DFT-r2SCAN predicts that Ge2NSr6 [P21/c] has a bulk modulus B0 of 26 GPa.

r²SCAN and HSE06 predicts that Ba2CuO6Te [I4/mmm] has a wavenumber of the most intense infrared band of 584 cm⁻¹, an integrated molar absorption coefficient of the strongest IR band of 2441 km/mol, a summed IR intensity ΣI_IR of 7665 km/mol and a maximum polar-mode LO frequency ωLO of 712 cm⁻¹.

DFT-r2SCAN predicts that EuThSi2O7 [C2] has an energy above the hull (EAH) of 52 meV per atom, a cohesion energy of 6.78 eV per atom, a density of 5.75 g/cm^3 and an E_form (SOC) of -3.382 eV per atom.

PBEsol, harmonic, on the crystal relaxed again in that predicts that cubic GaP (remark: without LO-TO splitting) has an ω_max(Γ) of 357 cm⁻¹. When it is measured, the highest zone-centre phonon is 365 cm⁻¹ (zincblende, quoted experimental phonon frequency).

DFT-r2SCAN predicts that ordered Ta0.5Nb0.5 [Fd-3m] has a Ta 5d contribution to N(EF) in states per eV per Ta atom of 1.13 and a Nb 4d contribution to N(EF) in states per eV per Nb atom of 1.11.

r²SCAN+rVV10 predicts that S6Sm2TbTl3 [C2/m] (remark: 4f levels left out) has an energy above the hull (EAH) of 1 meV per atom, a density of 6.60 g/cm^3 and an E_form (SOC) of -1.680 eV per atom.

CAM-B3LYP predicts that CdCu2GeS2Se2 [Fmm2] (biaxially strained by -2.4% in the (001) plane) has a calculated minimum direct band gap of 3.937 eV, an E(ε) − E(0) of 7.288 meV per atom and an avg. in-plane stress (+ = tension) of -2.254 GPa.

r²SCAN with HSE06 band edges predicts that Al on N's site in Al2(CN2)3 [R-3c] (remark: further charges may be stable) has a ZPL energy for hole capture by the +3 charge state of 2.14 eV, a relaxation energy for hole capture in charge state +3 of 1.00 eV, an average vibrational quantum for hole capture by a center of charge +3 of 109 meV, a lower bound on the Huang–Rhys factor S for hole capture in charge state +3 of 9.2, a classical barrier ΔEb for non-radiative hole capture in the +3 charge state of 0.32 eV and a PL peak position for radiative hole capture by the +3 charge state of 1.14 eV.

DFT-r2SCAN predicts that Ag4GeP10 [R3m] has an avg. on-site spring constant k of Ag of 76 N/m, an avg. on-site spring constant k of Ge of 74 N/m and an avg. on-site spring constant k of P of 205 N/m.

r²SCAN+U gives CoO2 [Pnma] a calculated bandgap energy of 0.6 eV.

DFT-r2SCAN predicts that GaIr2Ti8 [C2/m] has a Ti 3d contribution to N(EF) in states per eV per Ti atom of 0.70, an Ir 5d contribution to N(EF) in states per eV per Ir atom of 0.14, a Ga 4s contribution to N(EF) in states per eV per Ga atom of 0.017 and a Ga 4p contribution to N(EF) in states per eV per Ga atom of 0.26.

r²SCAN+rVV10 predicts that BaCuSb [P-6m2] has a reflection dip wavelength λ_dip of 430 nm and a reflectance R(λ_dip) of 33 %.

r²SCAN+U gives CdNiCl5 [C2/c] a total magnetic moment per atom of 0.0 μB per atom.

r²SCAN+rVV10 predicts that K3PaS8U3 [R-3m] has a cohesion energy of 5.28 eV per atom, a density of 5.14 g/cm^3 and an E_form (SOC) of -1.764 eV per atom.

r²SCAN+rVV10 gives AuLa4SeTe2 [P2/m] a reflectance at a wavelength of 450 nm of 22 %, a reflectance at a wavelength of 550 nm of 19 %, a reflectance at a wavelength of 633 nm of 33 % and a reflectance at a wavelength of 650 nm of 36 %.

DFT-r2SCAN predicts that Ag2CaF8Sn [P2/m] (remark: has imaginary modes; without LO-TO splitting) has an ω_max(Γ) of 550 cm⁻¹.

DFT-HSE06 gives Cd3Zn2S4Se [R3m] (remark: without LO-TO splitting) an ω_max(Γ) of 330 cm⁻¹.

DFT-r2SCAN gives PdRhZr4 [P4/mcc] a Zr 4d contribution to N(EF) in states per eV per Zr atom of 1.34, a Rh 4d contribution to N(EF) in states per eV per Rh atom of 0.47 and a Pd 4d contribution to N(EF) in states per eV per Pd atom of 0.16.

DFT-HSE06 predicts that nitrogen substituting for oxygen neighboring gallium substituting for indium (NO–GaIn) in bixbyite In2O3 [Ia-3] (remark: the host may rearrange around Ga_In–N_O(+4); shallow levels aren't counted) has a highest stable charge state q_max of 4 e.

r²SCAN with HSE06 band edges predicts that a vacant oxygen site (VO) in B6O18RhSr6Y [R-3] (frac. coords [0.01, 0.26, 0.19], Wyckoff symbol 18f) (remark: further charges may be stable) has a (+1/+2) level relative to the valence band maximum of 2.10 eV, a (+1/+2) level's depth below the conduction band minimum of 2.29 eV, a (0/+1) level relative to the valence band maximum of 3.83 eV and a (0/+1) level's depth below the conduction band minimum of 0.56 eV.

DFT-r2SCAN gives CoRuSi [P4/nmm] an unscreened intraband plasma energy of 3.07 eV, a minimum unscreened plasma energy over polarizations of 2.75 eV, a lowest plasmon frequency of 22.95 eV, a solar absorptance αs (opaque) of 43 %, a visible light transmittance of a 10 nm film of 24 % and a width of the hyperbolic region of 0.00 eV.

DFT-r2SCAN gives Al4Ga5Zn [C2/m] an interband contribution to ε2 at 0.5 eV of 162, an interband contribution to ε2 at 0.75 eV of 95, an interband contribution to ε2 at 1 eV of 65, an interband contribution to ε2 at 1.25 eV of 53, an interband contribution to ε2 at 1.5 eV of 44 and an interband contribution to ε2 at 2 eV of 34.

r²SCAN + SOC gives AlPSi [R3m] a conductivity-to-relaxation-time ratio (undoped, a direction, 900 K) of 0.0048 ×10¹⁸ per Ω m s and an undoped conductivity σ along lattice vector c divided by scattering time τ at 900 K of 0.00084 ×10¹⁸ per Ω m s.

DFT-r2SCAN predicts that Gd2O4Sr [Fd-3m] (T/K = 600) has a median mean free path Λ of thermal energy carriers of 64 nm, a median phonon group velocity (heat-carrying modes) of 2.6 km s⁻¹ and a median lifetime of the phonons responsible for heat conduction of 21 ps.